Computed values

GW (G0W0 from PBE) gives ZnSiN₂ (space group R3m, #160) a computed smallest direct gap of 1.814 eV.
r2SCAN gives GaBPSb (space group P3m1, #156) (+4.5% isotropic strain within the (0001) plane) a computed smallest direct gap of 0.411 eV.
In experiments on unstrained KTaO3 (Pm-3m), the smallest direct gap is 4.35 eV (single crystal, spectroscopic ellipsometry). HSE06@PBE gives KTaO3 (space group Pm-3m) (-1% biaxial strain in the (001) plane) a computed smallest direct gap of 4.579 eV.
HSE06@PBE gives NaInSe₂ (space group R-3m, #166) (-3.6% isotropic strain within the (0001) plane) a computed smallest direct gap of 2.063 eV.
RPBE gives Y4AsO4Cl (space group P2/m) (-0.5% uniaxial strain along [010]) a computed smallest direct gap of 1.372 eV.
Experiment gives LiBr (Fm-3m) a band gap of 7.95 eV (NaCl structure). HSE06@PBE gives rocksalt LiBr a computed smallest direct gap of 6.293 eV.
mBJ predicts that Ge2STe (space group R3m) has a computed smallest direct gap of 0.794 eV.
HSEsol predicts that NbCoSn half-Heusler has a computed smallest direct gap of 1.701 eV.
In experiments on InN (P63mc), the band gap is 0.69 eV (wurtzite, 0 K). r2SCAN+D3(BJ) predicts that InN (remark: doubtful: the gap is so narrow that the bands may be crossed or inverted) has a computed smallest direct gap of 0.102 eV.
LDA predicts that SnGeO₂ (space group Cmc2₁, #36) has a computed smallest direct gap of 2.063 eV.
When In0.5Al0.5P (zincblende random alloy, F-43m) is measured, the smallest direct gap is 2.6 eV (film, low-temperature optical absorption). HSE06@PBE predicts that InAlP₂ (space group P-4m2, #115) has a computed smallest direct gap of 2.526 eV.
Experimentally, NaCl (Fm-3m) at ambient pressure has a band gap of 8.97 eV. HSE06 predicts that NaCl (at 6 gigapascals) has a computed smallest direct gap of 7.347 eV.
PBEsol predicts that the (11-20) surface of CdZn₂SSe₂ (space group P3m1, #156) (t_film = 10.1 Å) has a computed smallest direct gap of 1.669 eV.
PBE0@PBE gives Li₈HfO₆ (space group R-3, #148) (at 2.5 gigapascals) a computed smallest direct gap of 8.379 eV.
Measurements on CaZn2Sb2 (P-3m1) find a band gap of 0.26 eV (polycrystal, thermal gap from the Seebeck maximum). r2SCAN gives CaZn₂Sb₂ (space group P-3m1, #164) (remark: doubtful: the gap is so narrow that the bands may be crossed or inverted) a computed smallest direct gap of 0.116 eV.
LDA predicts that RbLuS₂ (space group R-3m, #166) has a computed smallest direct gap of 2.728 eV.
r2SCAN predicts that MoSSe (space group P-3m1, #164) (uniaxially strained by +4.5% along [0001], zero transverse strain) has a computed smallest direct gap of 1.718 eV.
RPBE predicts that dolomite CaMgC₂O₆ (space group R-3, #148) (at 4 gigapascals) has a computed smallest direct gap of 5.384 eV.
As measured, ZnS (zincblende, F-43m) at ambient pressure has a band gap of 3.7 eV (300 K). GW (G0W0 from PBE) predicts that zinc-blende ZnS (space group F-43m) (at 1.5 GPa) has a computed smallest direct gap of 3.453 eV.
PBE gives the (0001) surface of α-quartz BeF2 (space group P3121) (7.0 Å film) a computed smallest direct gap of 6.997 eV.
HSE06@PBE predicts that Cd₂MgBr₆ (space group P-3m1, #164) has a computed smallest direct gap of 3.153 eV.
Measurements on Mo0.25W0.75S2 (alloy, P63/mmc) find an optical gap of 1.9 eV (1 layer, reflectance contrast at room temperature). LDA predicts that W₃MoS₈ (space group Pmm2, #25) (-3.6% biaxial strain parallel to (010), zero out-of-plane strain) has a computed smallest direct gap of 1.104 eV.
HSEsol predicts that TiSi₃C₄ (space group P3m1, #156) has a computed smallest direct gap of 2.162 eV.
HSE06@PBE predicts that spinel ZnIn₂O₄ has a computed smallest direct gap of 2.869 eV.
PBEsol gives GeSiO₄ (space group P2₁, #4) a computed smallest direct gap of 4.136 eV.
GW (G0W0 from PBE) predicts that NaNbSe2 (space group P63/mmc) has a computed smallest direct gap of 1.597 eV.
GW (G0W0 from PBE) predicts that YScGaN3 (space group P3m1) has a computed smallest direct gap of 2.666 eV.
PBEsol gives the (11-20) surface of BaSrHgAs₂ (space group P3m1, #156) (t_film = 9.2 Å) a computed smallest direct gap of 0.826 eV.
LDA gives Na2O (space group Fm-3m) a computed smallest direct gap of 2.190 eV.
PBEsol gives Ge₃Si₅ (space group Cm, #8) (under uniaxial strain of +0.75% in the [100] direction) a computed smallest direct gap of 0.702 eV.
LDA (VWN) gives an ultrathin sheet of SnS₂ a computed smallest direct gap of 1.669 eV.
Experimentally, ZrO2 (tetragonal, P42/nmc) has a smallest direct gap of 5.87 eV (film, nanostructure, 5 nm layers in Al2O3 nanolaminate, Al2O3 absorption subtracted, optical transmission and reflection). GW (G0W0 from LDA) predicts that ZrO2 (space group P42/nmc) has a computed smallest direct gap of 5.904 eV.